Calculated properties

According to r²SCAN's bands fitted to HSE06's (with spin-orbit coupling), As2Cd (Pna2_1, orthorhombic) (temperature: 300, bands: hse06, carriers: holes, doping: 19) has an input bandgap (HSE06+SOC) of 1.65 eV.
According to r²SCAN with spin–orbit coupling, SrGaO(BO3) (Pccn) has a valence-band spin-splitting energy of 0.00 meV, a spin-splitting parameter α of the valence band of 0.00 eV Å, a spin-orbit-induced spin splitting in the conduction band of 0.00 meV and a spin-splitting coefficient α_CB of 0.00 eV Å.
According to MACE-MPA-0 (machine-learned potential), Au4InSb3 (Cmmm, orthorhombic) has a compression modulus of 67 GPa.
At the r²SCAN+U level, NiOs2O6 (R3) shows a compression modulus of 178 GPa.
At the r2SCAN level, a neutral Ag vacancy in AgHg2AlS4 (I-42m) (Ag-rich) shows an unrelaxed E_form of 1.38 eV.
According to Boltzmann equation in r²SCAN, rhombohedral AlBiO3 (R3c, rhombohedral) has a wave-like tunneling fraction of the lattice thermal conductivity at room temperature from the Boltzmann transport equation with r2SCAN of 12.38 %, a highest-to-lowest directional ratio of lattice thermal conductivity κ_l at room temperature obtained by solving the BTE with r2SCAN force constants of 1.05, a minimum principal component of κ_ph(300 K) from the BTE at the r²SCAN level of 4.59 W m-1 K-1, a mean phonon Γ/ω at room temperature (r2SCAN BTE) of 3.69 % and a mean phonon thermal conductivity at room temperature calculated with the r2SCAN functional of 4.66 W m-1 K-1.
According to HSE06, p-type carriers in matlockite-type ClOSm has a (S²σ/τ)_max at room temperature of 32 ×10¹⁰ W/(m K² s), a (S²σ/τ)_max at T = 600 K of 64 ×10¹⁰ W/(m K² s) and a (S²σ/τ)_max at T = 900 K of 79 ×10¹⁰ W/(m K² s).
At the r²SCAN with spin–orbit coupling level, NiPt6V2 (Fmmm, orthorhombic) shows a MAE density of 3.03 MJ/m³, an anisotropy energy E_ani of 1.2 meV per magnetic atom, an anisotropy field of 28 T, a hardness parameter κ of 7.22, an upper bound on (BH)_max of 15 kJ/m³ and a spin magnetization of 0.27 T.
According to r²SCAN with HSE06 band edges, N on O's site in Ba2MgSi2O7 (C2/c) (site 4e at 0 0.33 0.25) has an E(0/1+) - E_VBM of 0.97 eV, an E_CBM - E(0/1+) of 5.28 eV, an E(1-/0) - E_VBM of 2.38 eV and an E_CBM - E(1-/0) of 3.87 eV.
At the r2SCAN level, Li2NiSi3 (P6_3/mmc, hexagonal) shows a theoretical band-gap energy of 0.00 eV.
According to r2SCAN, Ca5Mg2 (R-3m, rhombohedral) (remark: metallic, and in good metals electrons carry most of the heat) has a bulk modulus divided by modulus of rigidity of 1.82, a longitudinal wave speed c_L of 4.78 km/s, a transverse sound velocity of 2.69 km/s, an average acoustic velocity of 3.00 km/s, a Debye temperature of 270 K and a minimum phonon thermal conductivity of 0.52 W m-1 K-1.
According to HSE06, the (V_O + La_Hf) complex in hafnon (HfO4Si) has an E(3-/2-) - E_VBM of 7.22 eV and an E_CBM - E(3-/2-) of 0.02 eV.
At the r²SCAN+rVV10 level, Rb3Tl3HgCl8 (R-3m) shows an electric field gradient (EFG) V_zz at rubidium nuclei of 3.23 ×10²¹ V/m², a quadrupole asymmetry parameter for rubidium of 0.60, a magnitude of the Rb quadrupole coupling constant of 10.4 MHz, a Rb NQR frequency ν_NQR (highest line) of 5.52 MHz, an electric field gradient (EFG) V_zz at thallium nuclei of 5.93 ×10²¹ V/m² and a quadrupole asymmetry parameter for thallium of 0.60.
According to AM05, B1 HLi has an elastic stiffness constant C33 of 86.1 GPa, an elastic stiffness constant C44 of 47.1 GPa and an elastic stiffness constant C66 of 47.1 GPa. As measured, HLi (Fm-3m) has a C44 of 47.2 GPa (0 K, adiabatic, 7Li isotope).
At the r²SCAN+rVV10 level, Cd3Cl7Tl (C2/m, monoclinic) shows a minimum cadmium–chlorine bond distance d_min of 2.54 Å and a minimum thallium–chlorine bond distance d_min of 3.25 Å.
At the r2SCAN level, the (0001) Sc6YZr surface (P-6m2, hexagonal) (YSc3-terminated, with Sc3Zr beneath and, on the other side, Sc3Zr-terminated, with YSc3 beneath) shows a mean E_surf of 1.26 J/m^2 and a mean direction-averaged surface stress (tensile positive) of 0.5 N/m.
According to r2SCAN, the (V_In + Sn_In) complex in GaInO4Zn (P2/m, monoclinic) (alloy in an ordered configuration) (remark: the host may rearrange around Sn_In–v_In(+1)) has a metastable E(0/1+) - E_VBM of -0.23 eV.
At the r²SCAN+rVV10 shifted to the HSE06 gap level, AgAuCl6Fr2 (I4/mmm, tetragonal) shows a n(E ⊥ c) at 589 nm of 1.84 and an index of refraction along c at a wavelength of 589 nm of 2.07.
At the r2SCAN level, AlGaMgZr (Pmmm, orthorhombic) shows an electric field gradient (EFG) V_zz at aluminum nuclei of 2.74 ×10²¹ V/m², a quadrupole asymmetry parameter for aluminum of 0.90, a magnitude of the Al quadrupole coupling constant of 9.70 MHz and an Al NQR frequency ν_NQR (highest line) of 2.61 MHz.
According to r2SCAN, the (1 1 1) pyrite-type IrO2 surface (terminated by 3 O, with O beneath) has an E_surf of 1.83 J/m^2.
According to r2SCAN, ZrTaAu (P4/nmm) has a wavelength of the reflectance dip of 580 nm and a minimum reflectance of the dip of 48 %.
At the r2SCAN level, H5KNa2Zn (Immm, orthorhombic) shows a hole effective mass (harmonic mean over directions) of 0.519 m_0.
At the r²SCAN+rVV10 level, C7H9Cl3GaN (P-1, triclinic) shows a conduction-band effective mass at 5° from the c axis of 4.8 m_0 and an effective mass m_n* for electrons 17° away from [110] of 24 m_0.
According to r2SCAN, the inner-shell 3d electrons of Br atoms in Br7ThTl3 (Cm, monoclinic) (reference: BiOBr, in space group 129) has a core-electron binding energy (CEBE) measured from the VB top of 66.87 eV, a core-level shift (CLS) of 0.57 eV, an initial-state CLS of 0.22 eV and a relaxation contribution to the binding energy shift of 0.35 eV.
At the r2SCAN level, Co6Nb5Ta2 (R-3m, rhombohedral) shows an electric field gradient (EFG) V_zz at tantalum nuclei of -13.6 ×10²¹ V/m², a quadrupole asymmetry parameter for tantalum of 0.26, a magnitude of the Ta quadrupole coupling constant of 1045 MHz, a Ta NQR frequency ν_NQR (highest line) of 222 MHz, an electric field gradient (EFG) V_zz at cobalt nuclei of 1.70 ×10²¹ V/m² and a quadrupole asymmetry parameter for cobalt of 0.22.
At the mBEEF level, MgSnSr (Pnma, orthorhombic) shows a theoretical band-gap energy of 0.00 eV.
At the r²SCAN+U level, Li2NiSn3O8 (R-3m) shows a magnitude of the Ni quadrupole coupling constant of 1.76 MHz, a Ni NQR frequency ν_NQR (highest line) of 0.882 MHz, an electric field gradient (EFG) V_zz at tin nuclei of 10.8 ×10²¹ V/m² and a quadrupole asymmetry parameter for tin of 0.45.
According to r²SCAN+rVV10, C16H16BFeP (P-1, triclinic) has a minimum carbon–hydrogen bond distance d_min of 1.08 Å, a minimum boron–hydrogen bond distance d_min of 1.21 Å, a shortest C–C bond length of 1.39 Å, a minimum carbon–phosphorus bond distance d_min of 1.80 Å and a minimum iron–carbon bond distance d_min of 1.98 Å.
According to r²SCAN+D3(BJ)-ATM, Hf2Zr2S5Te3 (Pm) has a ΔE_f of -1.54 eV per atom.
According to vdW-DF2, zinc-blende AlN has a volume of 10.9 Å3/atom. Measurements on AlN (P63mc) find a volume of 10.43 Å³/atom (diffraction).
At the r2SCAN level, CaCu2GeSi (I4mm, tetragonal) shows a minimum copper–silicon bond distance d_min of 2.37 Å, a minimum germanium–silicon bond distance d_min of 2.43 Å and a minimum calcium–germanium bond distance d_min of 3.11 Å.
According to r2SCAN, Ti4AgBi (Cmmm) has a ρλ product along the least favorable axis of 108 ×10⁻¹⁶ Ω m².